Simulation summary

## InF₃ in R3̄c, V_F
DD-RSH-CAM results
(+/-) defect level above the top of the valence band: 8.26 eV
(+/-) defect level below the bottom of the conduction band: 2.14 eV

## Y₂ScRh₃Ni₃In₃ in Imm2, (010) biaxial strain, ε = -0.5%
optB88-vdW results
electronic density of states near the Fermi level (within about 0.4 eV): 0.659 states/eV per atom

## Ag2F5 in P-1, (001) surface, ending in F over F and 2 Ag, from the bulk band edges
HSE06 results
surface ionization potential (IP): 8.92 eV

## Na₂SnSi₃O₉ in P6₃/m
the study of doping limits (r2SCAN, against HSE06's band edges) results
n-type Fermi-level pinning position below the conduction band edge: 1.36 eV

## BaIrIn₄ in Pmma
r2SCAN + spin-orbit coupling results
remark: The undoped crystal's own electrons and holes change the coefficient by 10 μV/K or more up to 10²⁰ per cm³ at 300 K, up to 10²¹ at 600 K and up to 10²¹ at 900 K, and the second set's often at heavier doping and lower temperature too. Those values hang on the overlap, and on giving electrons and holes the same relaxation time. HSE06 gives these bands no gap
intrinsic S at room temperature: 7 μV K⁻¹
intrinsic S at 600 K: 13 μV K⁻¹
intrinsic S at 900 K: 16 μV K⁻¹

## ZrTiMn in Imma
r2SCAN results
mean interband ε″ (800–2500 nm): 44

## Sc₂MgAu in P4/mmm
r2SCAN results
electric field gradient (EFG) V_zz at scandium nuclei: -2.10 ×10²¹ V/m²
electric field gradient asymmetry η at the scandium nucleus: 0.86
Sc quadrupolar coupling constant C_Q (absolute value): 11.2 MHz
highest-frequency Sc NQR line: 2.20 MHz
electric field gradient (EFG) V_zz at magnesium nuclei: -1.20 ×10²¹ V/m²
electric field gradient asymmetry η at the magnesium nucleus: 0.00

## Mg₃Se₂S in Pm
PBEsol results
formation enthalpy: -1.28 eV per atom

## Rb₂LiAmBr₆ in Fm3̄m
r2SCAN+rVV10 results
electron DOS effective mass: 2.6 m0
conduction band effective density of states N_c at room temperature: 1.1e+20 cm⁻³
ΔE to next CB (same spin): 3.47 eV
energy separation to the opposite-spin conduction band minimum: 2.66 eV
valence-band hole effective mass: 3.2 m0
m*_DOS,h: 5.3 m0

## AcCdSi in Imma
r2SCAN results
optical absorption per unit volume of a small spherical particle in water between 400 and 700 nm: 15 μm²/μm³
optical absorption per unit volume of a small spherical particle in water between 700 and 1350 nm: 6.2 μm²/μm³

## HfTi₂Ni₂ in P4/mbm
r2SCAN results
formation enthalpy: -0.28 eV per atom

## ScAsTe in Pnma
r2SCAN results
bulk modulus: 74 GPa

## HfSnO₄ in P2/c
r2SCAN results
calculated density: 8.27 g/cm³
signed distance to the hull of all other phases (positive above): 29 meV/atom
cohesive energy: 6.30 eV per atom

## CaGa₂O₄ in Pna2₁, positive charge carriers (holes)
HSE06 + spin-orbit coupling results
remark: The holes are so heavy that they may hop rather than move in bands, which the calculation assumes
thermopower at room temperature for a doping level of 1e+18 cm⁻³: 746 μV K⁻¹
thermopower at room temperature for a doping level of 1e+19 cm⁻³: 547 μV K⁻¹
thermopower at room temperature for a doping level of 1e+20 cm⁻³: 349 μV K⁻¹
thermopower at room temperature for a doping level of 1e+21 cm⁻³: 154 μV K⁻¹

## C₆H₁₃ClN₂ in Cmc2₁, under an applied pressure of 3 GPa
HSE06+D3(BJ) results
min. optical phonon freq. at Γ (imag. as negative): 62.50 cm-1

## GdCuO₂ in P6₃/mmc, under an applied pressure of 4.5 GPa
r2SCAN results
highest spin moment of any atom: 6.906 μ_B

## Y₂Mn₂C₃ in C2/m
r2SCAN results
formation enthalpy: -0.32 eV per atom

## amorphous W₆₄Ni₃₆
r2SCAN results
remark: a learned potential made the glass; some cells are partly ordered; this method failed its lab check
total thermal conductivity (300 K): 5.88 W m-1 K-1
electronic thermal conductivity at room temperature: 5.31 W m-1 K-1
phononic thermal conductivity k_ph at room temperature: 0.57 W m-1 K-1

## C10H11BrO2 in P21
HSE06 results
calculated minimum vertical gap between the valence and conduction bands: 4.25 eV
calculated SOC-corrected band gap: 4.13 eV

## SrAl₂Se₄ in Cccm, positive charge carriers (holes)
r2SCAN + spin-orbit coupling results
maximum S²σ/τ at room temperature: 16 ×10¹⁰ W/(m K² s)
maximum S²σ/τ at 600 K: 31 ×10¹⁰ W/(m K² s)
maximum S²σ/τ at 900 K: 40 ×10¹⁰ W/(m K² s)

## Sc4AsS3 in Cmmm
r2SCAN results
electric field gradient (EFG) V_zz at arsenic nuclei: 0.28 ×10²¹ V/m²
electric field gradient asymmetry η at the arsenic nucleus: 0.25
As quadrupolar coupling constant C_Q (absolute value): 2.12 MHz
highest-frequency As NQR line: 1.07 MHz

## Sr2MgWO6 in Fm-3m
GW (G0W0 from r2SCAN) results
calculated minimum vertical gap between the valence and conduction bands: 4.99 eV
QP renormalization factor Z_VBM: 0.76
Z(CBM): 0.81
calculated SOC-corrected band gap: 4.88 eV
calculated smallest same-k valence-to-conduction gap with SOC: 4.90 eV
lab value: Sr2MgWO6 (I4/m): optical gap 3.6 eV (onset of absorption, approximate), optical gap 3.6 eV (at room temperature, from the onset of optical absorption)

## ordered Ba₀.₅Sr₀.₅Pb₃ in R3m, (0001)-oriented surface
r2SCAN results
γ_surf: 0.39 J m-2

## La2RhAgAu in P21/m
r2SCAN results
N(E_F): 0.73 per eV per atom